Computed values

formula  space group  system  functional  remark  result  observed
scheelite-type CaMoO4  I41/a  -1.5% uniaxial strain along [110]  GGA-PBEsol  -  volume 12.7 Å³ per atom  unstrained CaMoO4 (I41/a): volume = 12.98 Å³/atom (diffraction)
Eu₂Os₃B₅(0 0 1) surface  C2  a half layer of Eu termination above B  r²SCAN  -  work function 3.22 eV  -
MgCd₂ZnTe₄  Pmm2  -  DD-r²SCANH  -  calculated band gap 2.45 eV  -
warwickite-type MgGaO(BO₃)  -  -  r²SCAN  -  calculated least direct gap 4.10 eV  -
Ag₅Au₇  C2/m  -  r²SCAN  -  absorption of a small sphere in water (400 to 700 nm) 38 μm²/μm³; absorption of a small sphere in water (700 to 1350 nm) 0.86 μm²/μm³  -
Sb3TeSe6  P21/m  -  r²SCAN+rVV10  has imaginary modes; without LO-TO splitting  highest zone-center phonon frequency 221 cm⁻¹  -
LaMgMnGe₂  I4̄m2  -  r²SCAN  metallic, and in good metals electrons carry most of the heat  bulk over shear modulus 1.34; longitudinal sound speed 4.99 km/s; transverse sound speed 3.05 km/s; mean sound speed 3.37 km/s; Debye temperature 364 K; minimum lattice thermal conductivity 0.81 W/(m K)  -
CZGSe  I4̄  -  GGA-PBEsol  -  formation energy -0.34 eV per atom  -
LaYPd₄Sn₂  P6̄m2  -  r²SCAN  -  wavelength (dip in reflectance) 540 nm; reflectance (dip in reflectance) 28 %  -
ScNbSb  Pnma  -  r²SCAN  -  colour CIELAB (L*) 75; colour CIELAB (a*) 1; colour CIELAB (b*) 2; colour CIELAB (C*) 2  -
Sc8ThN9  I4/mmm  -  GGA-PBEsol  -  volume 12.0 Å³ per atom  -
ordered Hf₀.₅Zr₀.₅O₂  Pc  (W_Hf + La_Hf) complex, ordered alloy  HSE  -  net spin moment (charge +2) 1 μB; net spin moment (charge +1) 0 μB; net spin moment (charge 0) 1 μB; net spin moment (charge -1) 2 μB; net spin moment (charge -2) 3 μB  -
ZrNb₂C₂  Immm  -  r²SCAN  -  plasma energy 4.1 eV; root mean square Fermi speed 0.56 ×10⁶ m/s; states of both spins at Fermi level 0.29 per eV per atom; electron phonon coupling lambda 0.29; transport electron phonon coupling 0.31; phonon energy below which half of the transport coupling lies 27 meV  -
junction between KNbO₃ and LaAlₓY₁₋ₓO₃ (x = 0.5), coherently strained to (001)-oriented SrTiO₃  -  -  a dielectric-dependent hybrid with spin–orbit coupling  -  hole barrier from the first layer into the second 0.073 eV; calculated first layer's gap 2.983 eV; calculated second layer's gap 6.823 eV  -
CsAuSe₂S  C2/c  -  r²SCAN+rVV10  -  field gradient Vzz (S) -25.8 ×10²¹ V/m²; field gradient's asymmetry (S) 0.44; quadrupole coupling size (S) 43.3 MHz; highest NQR line (S) 22.4 MHz  -
CuMnS₂  I4̄2d  -  r²SCAN  -  states at the Fermi level 0.45 per eV per atom  -
Hf₁₅SiO₃₂  P1  -  r²SCAN  -  r2SCAN gap without the coupling 4.74 eV  -
RbUSbO6  Imma  -  r²SCAN shifted to the HSE06 gap  -  onset of direct absorption at 1 per μm 4.13 eV; calculated onset above band gap 0.80 eV; onset of direct absorption at 10 per μm 4.30 eV; direct absorption at 589 nm 0.00 per μm; efficiency of an ideal solar cell 0.5 μm thick by direct absorption 0.1 %  -
TaW₄Ir₅  P4/mmm  -  r²SCAN  -  unscreened plasma energy of free electrons 7.09 eV; least unscreened plasma energy over polarisations 5.98 eV; lowest plasmon 14.63 eV; sunlight absorbed by an opaque piece 39 %; daylight through a 10 nm film 14 %; width of hyperbolic range 0.00 eV  -
Ca(NH₃)₂Cl₂  Imma  -  r²SCAN+rVV10 shifted to the HSE06 gap  -  onset of direct absorption at 1 per μm 6.53 eV; calculated onset above band gap 0.06 eV; onset of direct absorption at 10 per μm 7.53 eV; direct absorption at 589 nm 0.00 per μm; efficiency of an ideal solar cell 0.5 μm thick by direct absorption 0.0 %  -
Sr5Nb4O15  P321  -  HSE  -  calculated band gap 4.34 eV  Sr5Nb4O15 (P-3c1): optical gap = 4.04 eV (at an unstated temperature, from the onset of diffuse reflectance, on a powder)
thortveitite-type In2Ge2O7  C2/m  +3% shear strain between [001] and [010]  GGA-PBEsol  -  hole mass (harmonic mean over directions) 1.198 m_e; energy relative to the unstrained cell 2.280 meV/atom; shear stress 1.860 GPa  -
Cu₂Sn₃  P6₃/mmc  -  r²SCAN  -  states at Fermi level with spin-orbit coupling 0.39 per eV per atom  -
PtSi on an InGaAs₂ (110) substrate  -  -  r²SCAN  -  interface energy 0.759 J/m²  -